pyrite-type NiP2: theory against experiment

Density
- calculated, hybrid DFT (HSE06): 5.07 g/cm³
- calculated, DFT (r2SCAN): 4.98 g/cm³
- calculated, r²SCAN+rVV10: 5.01 g/cm³
- calculated, DFT (PBEsol): 5.1 g/cm³
- calculated, DFT (PBE): 4.91 g/cm³
- calculated, DFT-LDA: 5.2 g/cm³
- experiment: 4.7 g/cm³ (pyrite)
- experiment: 4.86 g/cm³ (pyrite, 298 K)

Lattice constant a
- calculated, DFT (PBEsol): 5.396 Å
- calculated, DFT (r2SCAN): 5.436 Å
- experiment: 5.471 Å (pyrite, single crystal)
- experiment: 5.483 Å (pyrite, 298 K)

Heat capacity at 300 K
- calculated, DFT (r2SCAN): 62.31 J/(K mol NiP2)
- calculated, DFT (PBEsol): 62.55 J/(K mol NiP2)
- calculated, PET-OMAD-S (machine-learned potential): 63.51 J/(K mol NiP2)
- calculated, r²SCAN, quasi-harmonic to first order, at constant pressure, with the electrons' part, if any: 62.7 J/(K mol NiP2)
- experiment: 66.96 J/(mol K) (heat capacity, cubic pyrite type, ceramic, 303.64 K, calorimetry with 4He cooling)